Values from experiment

- Bi (R-3m, hexagonal axes, 6 atoms per cell, diffraction): volume of the conventional unit cell (measured) 212 Å³
- Li3TbBi2 (P-3m1, 6 atoms per cell, 200 K, diffraction): volume of the conventional unit cell (measured) 135 Å³
- Cu3TeS3Cl (R3m, hexagonal axes, 24 atoms per cell, diffraction): volume of the conventional unit cell (measured) 486 Å³
- ScBIr3 (Pm-3m, Z = 1, diffraction): volume of the conventional unit cell (measured) 64 Å³
- YAsS (Pnma, Z = 4, high-resolution synchrotron powder X-ray diffraction): volume of the conventional unit cell (measured) 247 Å³
- Ba2ErCl7 (P21/c, 40 atoms per cell, 300 K, diffraction): volume of the conventional unit cell (measured) 1110 Å³
- YCr6Ge6 (HfFe6Ge6-type, P6/mmm, Z = 1, powder X-ray diffraction): volume of the conventional unit cell (measured) 192 Å³
- EuSF (PbFCl type, P4/nmm, 6 atoms per cell): volume of the conventional unit cell (measured) 101 Å³